First-principles data

According to r2SCAN, MgPdAuGa intermetallic [No. 47] has a real part of the dielectric function at 633 nm of -13 and an absorptive part ε2 of the complex permittivity for 633 nm light of 12.
At the HSE06 level, Ag vacancy in K2Ag4S3 [C2/m] (site 4i at 0.49 0 0.62) shows a transition level ε(0/-1) measured from the VBM of 0.03 eV and a transition level ε(0/-1) measured down from the CBM of 0.85 eV.
Measurements on CuFeS2 (I-42d) find a band gap of 0.53 eV. At the BLYP level, chalcopyrite CuFeS₂ shows a calculated bandgap energy of 0.0 eV.
At the r2SCAN+rVV10 level, C7H7N3OS [P-1] shows a C 2p orbital occupancy per atom of 2.6, a C 2p-band center vs. VBM (occupied states) of -5.12 eV, a H 1s orbital occupancy per atom of 0.6, a H 1s-band center vs. VBM (occupied states) of -5.04 eV, an O 2p orbital occupancy per atom of 4.7 and an O 2p-band center vs. VBM (occupied states) of -3.02 eV.
According to r2SCAN, TaRhCo₂ intermetallic [No. 123] (-3% biaxial strain in the (100) plane) has a volume per atom of 12 Å^3/atom.
According to r2SCAN, BaTa₃Zn₅ intermetallic [No. 51] has a mass per unit volume of 9.33 g/cc, an energy relative to competing phases of 79 meV atom⁻¹, a cohesive energy (E_coh) of 3.79 eV per atom and a Fermi-level density of states of 0.72 per eV per atom.
According to r2SCAN, Au₁₃In₂ intermetallic [No. 2] has a density of states at the Fermi level with spin-orbit coupling of 0.30 per eV per atom.
According to r2SCAN, FeCoRh₂ intermetallic [No. 119] has an unscreened intraband plasma energy of 4.63 eV, a smallest eigenvalue of the unscreened plasma frequency tensor of 4.31 eV, a position of the lowest plasmon resonance of 23.78 eV, a plasmonic figure of merit −ε′/ε″ at 633 nm of 0.10, a solar absorptance αs (opaque) of 33 % and a visible light transmission (VLT) through a 10 nm film of 12 %.
According to r2SCAN, Sc2FeSnSi [C2/m] (remark: metallic, and in good metals electrons carry most of the heat) has a Pugh's ratio B/G of 1.64, a longitudinal acoustic velocity of 5.68 km s⁻¹, a S-wave velocity VS of 3.29 km s⁻¹, an average acoustic velocity of 3.65 km s⁻¹, a Debye temp. of 410 K and a minimal lattice thermal conductivity (k_min) of 0.97 W/mK.
At the r2SCAN level, the P₂O₅(110) surface [No. 43] (O-terminated, with O and P beneath, from the bulk band edges) shows a VBM depth below vacuum of 10.9 eV.
According to HSE06 with spin–orbit coupling, hole carriers in PdSe₂O₅ [No. 15] has a maximum PF/τ at 300 K of 18 ×10¹⁰ W/(m K² s), a maximum PF/τ at 600 K of 24 ×10¹⁰ W/(m K² s) and a maximum PF/τ at 900 K of 25 ×10¹⁰ W/(m K² s).
According to r2SCAN, Ca2Au7Ga [P-4m2] has a Drude plasma energy ħΩ_p of 4.50 eV, a root mean square (RMS) electron velocity on the Fermi surface of 7.63 ×10⁵ m/s, a λ × ρ0 of 19.4 ×10⁻¹⁶ Ω m², an ωp,min of 4.41 eV, a max. plasma freq. of 4.68 eV and a product of resistivity and electron mean free path along the most favourable axis of 17.6 ×10⁻¹⁶ Ω m².
At the r2SCAN level, CsSiF₅ [No. 44] shows a minimum Si–F interatomic distance of 1.62 Å and a minimum Cs–F interatomic distance of 2.94 Å.
At the HSE06 with spin–orbit coupling level, the junction between Si and Sn₀.₀₃₁₂₅Si₀.₉₆₈₇₅ (substrate: Si₀.₇₅Ge₀.₂₅(001)) shows a CBO (Sn0.03125Si0.96875 relative to Si) of 0.0701 eV, a VBO (Si relative to Sn0.03125Si0.96875) of -0.0491 eV, a calculated band gap of Si of 0.961 eV and a calculated band gap of Sn0.03125Si0.96875 of 0.982 eV.
According to r2SCAN, KPaTiO5 [C2/c] has a Vzz(K) of 2.83 ×10²¹ V/m², an EFG asymmetry parameter η at the K site of 0.67, a K quadrupolar coupling constant CQ (absolute value) of 4.13 MHz, a frequency of the uppermost K NQR line of 2.21 MHz, a Vzz(Pa) of 21.3 ×10²¹ V/m² and an EFG asymmetry parameter η at the Pa site of 0.63.
At the MS2 level, Ti₃Pd₅ intermetallic [No. 123] (-2.4% uniaxial strain along [100]) shows a density of states N(E) averaged over approximately EF ± 0.2 eV of 0.645 states/eV per atom.